Formula & Symmetry & Case & Method & Remark & Result & measured \\
\hline
LiIO3 & P63 & - & GGA-PBEsol & - & arithmetic mean of the Voigt and Reuss shear moduli 27.13 GPa; polycrystalline Young's modulus (Hill) 66.16 GPa; C$_{11}$ 95.36 GPa; C$_{12}$ 36.31 GPa; C$_{13}$ 12.32 GPa & shear modulus = 22.4 GPa, Young's modulus = 55 GPa, C11 = 83 GPa (α, hexagonal, single crystal, 293 K, ultrasonic), C12 = 31.9 GPa (α, single crystal), C13 = 20.8 GPa (α, single crystal) \\
TiRhIrAl intermetallic & P4mm, #99 & - & MACE-MPA-0 (machine-learned potential) & doubtful: the cell is unstable against strain in DFT & arithmetic mean of the Voigt and Reuss shear moduli 50.07 GPa; polycrystalline Young's modulus (Hill) 139.5 GPa; C$_{11}$ 227.6 GPa; C$_{12}$ 197.8 GPa; C$_{13}$ 216.0 GPa; C$_{33}$ 276.2 GPa & - \\
PdNi$_{2}$ intermetallic & Immm, #71 & - & SevenNet-l3i5 (machine-learned potential) & - & arithmetic mean of the Voigt and Reuss shear moduli 56.34 GPa; polycrystalline Young's modulus (Hill) 152.9 GPa; ν (Hill average) 0.357; longitudinal wave speed c$_{L}$ in a polycrystal 5.061 km s⁻¹; isotropic aggregate V$_{S}$ 2.388 km s⁻¹; Debye characteristic temperature from elastic data 344.4 K & - \\
α-anhydrous beryllium sulfate & - & (001) in-plane biaxial strain of +2.4% & GGA-PBEsol & - & arithmetic mean of the Voigt and Reuss shear moduli 31.70 GPa; polycrystalline Young's modulus (Hill) 69.74 GPa; C$_{11}$ 79.39 GPa; C$_{12}$ -24.04 GPa; C$_{13}$ 21.85 GPa & - \\
NaCl-type calcium monotelluride & - & - & PET-OMAD-S (machine-learned potential) & - & arithmetic mean of the Voigt and Reuss shear moduli 25.65 GPa; polycrystalline Young's modulus (Hill) 63.93 GPa; C$_{11}$ 95.42 GPa; C$_{12}$ 15.30 GPa; C$_{44}$ 18.88 GPa; ν (Hill average) 0.246 & - \\
CaZn2P2 & P-3m1 & - & GGA-PBEsol & - & arithmetic mean of the Voigt and Reuss shear moduli 48.58 GPa; polycrystalline Young's modulus (Hill) 119.8 GPa; C$_{11}$ 161.2 GPa; C$_{12}$ 41.96 GPa; C$_{13}$ 36.21 GPa & - \\
Hg$_{4}$SeS$_{3}$ & P-43m, #215 & - & GGA-PBEsol & - & arithmetic mean of the Voigt and Reuss shear moduli 15.04 GPa; polycrystalline Young's modulus (Hill) 41.52 GPa; highest Γ-point phonon frequency of the simulation cell 260.8 cm-1; alloy formation enthalpy from the F-43m parent compounds HgS and HgSe 3.943 meV atom⁻¹; ν (Hill average) 0.380; longitudinal wave speed c$_{L}$ in a polycrystal 3.179 km s⁻¹ & - \\
zinc-blende indium monoantimonide & - & pressurized to 2 GPa & PET-OMAD-S (machine-learned potential) & - & arithmetic mean of the Voigt and Reuss shear moduli 22.03 GPa; polycrystalline Young's modulus (Hill) 57.19 GPa; C$_{11}$ 65.71 GPa; C$_{12}$ 37.99 GPa; C$_{44}$ 30.05 GPa; ν (Hill average) 0.298 & InSb (F-43m) at ambient pressure: C12 = 36.6 GPa (single crystal), C44 = 30.2 GPa (single crystal, 300 K), Poisson's ratio = 0.298 (isotropic average of measured elastic constants); InSb (ZnS type, F-43m) at ambient pressure: C11 = 67.2 GPa (single crystal, adiabatic); InSb (zincblende, F-43m) at ambient pressure: shear modulus = 24.2 GPa (isotropic polycrystal average), Young's modulus = 61.9 GPa (isotropic polycrystal average) \\
ZrTiN$_{2}$ (zirconium titanium nitride) & R-3m, #166 & - & PET-OMAD-S (machine-learned potential) & - & arithmetic mean of the Voigt and Reuss shear moduli 135.4 GPa; polycrystalline Young's modulus (Hill) 342.4 GPa; C$_{11}$ 411.9 GPa; C$_{12}$ 135.0 GPa; C$_{13}$ 181.4 GPa; C$_{33}$ 362.8 GPa & - \\
cubic BAs & F-43m & at 10 GPa & GGA-PBEsol & - & arithmetic mean of the Voigt and Reuss shear moduli 140.5 GPa; polycrystalline Young's modulus (Hill) 334.4 GPa; C$_{11}$ 324.2 GPa; C$_{12}$ 107.3 GPa; C$_{44}$ 167.1 GPa & BAs (F-43m) at ambient pressure: C44 = 173 GPa (single crystal, 295 K, picosecond interferometry); BAs (cubic, F-43m) at ambient pressure: shear modulus = 128 GPa, Young's modulus = 388 GPa (single crystal), C11 = 285 GPa (single crystal, 298 K); BAs (zinc blende, F-43m) at ambient pressure: C12 = 79.5 GPa (single crystal, from C11 and literature bulk modulus) \\
PtSb (platinum antimonide) & P6$_{3}$/mmc, #194 & lattice parameters set to NiSb values & MACE-MPA-0 (machine-learned potential) & - & arithmetic mean of the Voigt and Reuss shear moduli 52.56 GPa; polycrystalline Young's modulus (Hill) 148.9 GPa; C$_{11}$ 335.8 GPa; C$_{12}$ 296.7 GPa; C$_{13}$ 214.4 GPa; C$_{33}$ 570.4 GPa & - \\
Cd$_{2}$HgSeTe$_{2}$ & I-4m2, #119 & - & PET-OMAD-S (machine-learned potential) & - & arithmetic mean of the Voigt and Reuss shear moduli 12.32 GPa; polycrystalline Young's modulus (Hill) 33.76 GPa; C$_{11}$ 64.89 GPa; C$_{12}$ 26.72 GPa; C$_{13}$ 38.70 GPa; C$_{33}$ 50.78 GPa & - \\
K2NiF4-type dibarium stannate & - & - & GGA-PBEsol & - & arithmetic mean of the Voigt and Reuss shear moduli 54.57 GPa; polycrystalline Young's modulus (Hill) 140.5 GPa; C$_{11}$ 195.0 GPa; C$_{12}$ 53.18 GPa; C$_{13}$ 72.54 GPa & - \\
B$_{3}$N$_{2}$P & I-4m2, #119 & - & AM05 & - & arithmetic mean of the Voigt and Reuss shear moduli 254.1 GPa; polycrystalline Young's modulus (Hill) 582.7 GPa; C$_{11}$ 615.2 GPa; C$_{12}$ 49.93 GPa; C$_{13}$ 144.0 GPa & - \\
rock-salt yttrium monosulphide & Fm-3m, #225 & - & PET-OMat-S (machine-learned potential) & - & arithmetic mean of the Voigt and Reuss shear moduli 27.66 GPa; polycrystalline Young's modulus (Hill) 75.44 GPa; C$_{11}$ 216.4 GPa; C$_{12}$ 30.32 GPa; C$_{44}$ 8.33 GPa & shear modulus = 48.88 GPa (single crystal, isotropic average of ultrasonic single-crystal elastic constants), Young's modulus = 125.5 GPa (single crystal, isotropic average of ultrasonic single-crystal elastic constants), C11 = 250 GPa, C12 = 20 GPa, C44 = 30 GPa \\
ScAu$_{2}$ intermetallic & I4/mmm, #139 & - & CHGNet 0.3.0 (machine-learned potential) & - & arithmetic mean of the Voigt and Reuss shear moduli 10.36 GPa; polycrystalline Young's modulus (Hill) 29.95 GPa; C$_{11}$ 88.50 GPa; C$_{12}$ 83.17 GPa; C$_{13}$ 88.38 GPa; C$_{33}$ 163.9 GPa & - \\
GaAlSb$_{2}$ (gallium aluminum antimonide) & R-3m, #166 & - & PET-OMAD-S (machine-learned potential) & - & arithmetic mean of the Voigt and Reuss shear moduli 18.97 GPa; polycrystalline Young's modulus (Hill) 51.48 GPa; C$_{11}$ 85.34 GPa; C$_{12}$ 38.82 GPa; C$_{13}$ 55.18 GPa; C$_{33}$ 71.13 GPa & - \\
LuScP$_{2}$O$_{8}$ & I-4m2, #119 & - & PET-OMAD-S (machine-learned potential) & - & arithmetic mean of the Voigt and Reuss shear moduli 75.88 GPa; polycrystalline Young's modulus (Hill) 195.8 GPa; highest Γ-point phonon frequency of the simulation cell 1063 cm-1; alloy formation enthalpy from the I41/amd parent compounds LuPO$_{4}$ and ScPO$_{4}$ 14.27 meV atom⁻¹; ν (Hill average) 0.290; longitudinal wave speed c$_{L}$ in a polycrystal 7.053 km s⁻¹ & - \\
YCd intermetallic & Pm-3m, #221 & - & PET-OMAD-S (machine-learned potential) & - & arithmetic mean of the Voigt and Reuss shear moduli 24.02 GPa; polycrystalline Young's modulus (Hill) 63.29 GPa; C$_{11}$ 72.76 GPa; C$_{12}$ 50.40 GPa; C$_{44}$ 39.82 GPa; ν (Hill average) 0.318 & - \\
In3P2As & I-4m2 & - & GGA-PBEsol & - & arithmetic mean of the Voigt and Reuss shear moduli 30.32 GPa; polycrystalline Young's modulus (Hill) 78.32 GPa; C$_{11}$ 109.9 GPa; C$_{12}$ 28.55 GPa; C$_{13}$ 49.48 GPa & - \\
half-Heusler ScNiSb & - & - & GGA-PBEsol & - & arithmetic mean of the Voigt and Reuss shear moduli 72.70 GPa; polycrystalline Young's modulus (Hill) 180.1 GPa; C$_{11}$ 217.4 GPa; C$_{12}$ 63.81 GPa; C$_{44}$ 70.11 GPa & - \\
rock-salt calcium monoselenide & Fm-3m, #225 & uniaxially strained by +1% along [001] & GGA-PBEsol & - & arithmetic mean of the Voigt and Reuss shear moduli 34.47 GPa; polycrystalline Young's modulus (Hill) 84.35 GPa; energy relative to the unstrained structure 0.733 meV atom⁻¹; uniaxial stress (+ tensile, − compressive) 1.092 GPa; ν (Hill average) 0.224 & - \\
AgInTe2 & I-42d & - & GGA-PBEsol & - & arithmetic mean of the Voigt and Reuss shear moduli 14.45 GPa; polycrystalline Young's modulus (Hill) 39.12 GPa; C$_{11}$ 56.26 GPa; C$_{12}$ 38.70 GPa; C$_{13}$ 38.81 GPa; C$_{33}$ 56.05 GPa & - \\
Li$_{2}$AuSn intermetallic & F-43m, #216 & pressurized to 8 GPa & PET-OMAD-S (machine-learned potential) & - & arithmetic mean of the Voigt and Reuss shear moduli 28.81 GPa; polycrystalline Young's modulus (Hill) 78.90 GPa; C$_{11}$ 111.7 GPa; C$_{12}$ 95.07 GPa; C$_{44}$ 61.61 GPa; ν (Hill average) 0.369 & - \\
Zr2SiN3 & P-3m1 & - & MACE-MPA-0 (machine-learned potential) & - & arithmetic mean of the Voigt and Reuss shear moduli 93.38 GPa; polycrystalline Young's modulus (Hill) 248.3 GPa; C$_{11}$ 322.5 GPa; C$_{12}$ 179.7 GPa; C$_{13}$ 195.8 GPa; C$_{33}$ 417.3 GPa & - \\
rock-salt HfB & Fm-3m & - & PET-OMAD-S (machine-learned potential) & - & arithmetic mean of the Voigt and Reuss shear moduli 107.4 GPa; polycrystalline Young's modulus (Hill) 268.2 GPa; C$_{11}$ 412.6 GPa; C$_{12}$ 60.34 GPa; C$_{44}$ 76.27 GPa; ν (Hill average) 0.248 & - \\
NaN3 & R-3m & - & PET-OMat-S (machine-learned potential) & - & arithmetic mean of the Voigt and Reuss shear moduli 8.14 GPa; polycrystalline Young's modulus (Hill) 21.96 GPa; C$_{11}$ 33.68 GPa; C$_{12}$ 8.14 GPa; C$_{13}$ 19.28 GPa; C$_{33}$ 88.12 GPa & - \\
MgZnO$_{2}$ (magnesium zinc oxide) & R-3m, #166 & (0001) in-plane biaxial strain of +1.5% & GGA-PBEsol & - & arithmetic mean of the Voigt and Reuss shear moduli 77.68 GPa; polycrystalline Young's modulus (Hill) 200.2 GPa; C$_{11}$ 285.1 GPa; C$_{12}$ 97.52 GPa; C$_{13}$ 90.28 GPa & - \\
SnSiO$_{4}$ & I4$_{1}$/a, #88 & - & GGA-PBEsol & - & arithmetic mean of the Voigt and Reuss shear moduli 73.99 GPa; polycrystalline Young's modulus (Hill) 198.2 GPa; C$_{11}$ 407.2 GPa; C$_{12}$ 184.0 GPa; C$_{13}$ 139.3 GPa & - \\
rutile magnesium difluoride & P4$_{2}$/mnm, #136 & - & GGA-PBEsol & - & arithmetic mean of the Voigt and Reuss shear moduli 51.94 GPa; polycrystalline Young's modulus (Hill) 133.1 GPa; C$_{11}$ 137.2 GPa; C$_{12}$ 91.58 GPa; C$_{13}$ 64.31 GPa & shear modulus = 54.7 GPa, Young's modulus = 138.5 GPa (tetragonal), C11 = 140.2 GPa (sellaite, single crystal), C12 = 90 GPa (298 K, ultrasonic pulse superposition), C13 = 62 GPa (single crystal) \\
Ru2TeSe3 & P21 & - & GGA-PBEsol & - & arithmetic mean of the Voigt and Reuss shear moduli 94.31 GPa; polycrystalline Young's modulus (Hill) 233.9 GPa; highest Γ-point phonon frequency of the simulation cell 280.2 cm-1; alloy formation enthalpy from the Pa-3 parent compounds RuTe$_{2}$ and RuSe$_{2}$ 31.61 meV atom⁻¹; ν (Hill average) 0.240; longitudinal wave speed c$_{L}$ in a polycrystal 5.685 km s⁻¹ & - \\
Pd$_{2}$ZrSi$_{2}$ (palladium zirconium silicide) & I4/mmm, #139 & - & PET-OMAD-S (machine-learned potential) & - & arithmetic mean of the Voigt and Reuss shear moduli 59.61 GPa; polycrystalline Young's modulus (Hill) 159.9 GPa; C$_{11}$ 212.6 GPa; C$_{12}$ 133.0 GPa; C$_{13}$ 137.9 GPa; C$_{33}$ 278.0 GPa & - \\